Simulation summary

[r2SCAN+rVV10] monoclinic CsTeTl (space group C2/m): energy of formation = -0.80 eV per atom
[r2SCAN with spin–orbit coupling] orthorhombic CaIn2O4 (space group Cmcm): r2SCAN gap with the coupling = 2.36 eV [experiment: CaIn2O4 (orthorhombic, Pnma): band gap 3.88 eV (powder, diffuse reflectance)]
[r2SCAN meta-GGA] hexagonal AgBaMg (space group P-62m): elastic constant (C11) = 30.7 GPa, elastic constant (C12) = 23.8 GPa, elastic constant (C13) = 24.1 GPa, elastic constant (C33) = 44.5 GPa, elastic constant (C44) = 16.1 GPa
[r2SCAN meta-GGA] tetragonal ordered Hf0.5Ti0.5N (space group P4/mmm): elastic constant (C11) = 516 GPa, elastic constant (C12) = 205 GPa, elastic constant (C13) = 122 GPa, elastic constant (C33) = 613 GPa, elastic constant (C44) = 148 GPa, elastic constant (C66) = 237 GPa
[SevenNet-l3i5 (machine-learned potential)] hexagonal Co11Ir (space group P-62m): elastic constant C44 = 63.39 GPa, Poisson's ratio (Hill average) = 0.303, longitudinal speed of sound in a polycrystal = 5.017 km/s, transverse speed of sound in a polycrystal = 2.669 km/s, elastic Debye temperature = 397.2 K
[r2SCAN meta-GGA] rhombohedral ordered La2ZnIn0.5Al0.5 (space group R-3m): colour CIELAB (L*) = 82, colour CIELAB (a*) = -3, colour CIELAB (b*) = 0.00, colour CIELAB (C*) = 3
[r2SCAN+rVV10] SiBOxNy glass (Si:B = 63:37, O:N = 88:12) (remark: a learned potential made the glass): density = 2.153 g/cm³, Young's modulus = 57.635 GPa, mean coordination of the cations = 3.613, mean bond length = 1.560 Å, formation energy = -2.549 eV/atom
[r2SCAN meta-GGA] spinel CdCr2S4 (space group Fd-3m): spin moment of Cr = 2.80 μB [experiment: ordered moment 3 μB (normal cubic spinel, single crystal, for Cr, 2 K, SQUID magnetometry)]
[r2SCAN meta-GGA] a-Dy0.6Hf0.4O1.7 in contact with gallium nitride (remark: a learned potential made the glass): insulator density = 8.341 g/cm³, insulator's optical permittivity = 3.809
[DD-RSH-CAM with spin-orbit coupling] huntite-type B4Ga3O12Y: calculated excess of the least direct gap over the band gap by DD-RSH-CAM = 0.23 eV
[r2SCAN+rVV10] Na3HoCl6 (space group P21/c), (10-1) surface, ending in Cl over Cl and Cl, from the bulk band edges (remark: 4f levels left out): surface electron affinity = 2.28 eV
[r2SCAN+rVV10] I41md NbP(103) on Fm-3m CaF2(111) (remark: this method failed a lab check: work of separation): work of separation = 0.57 J/m²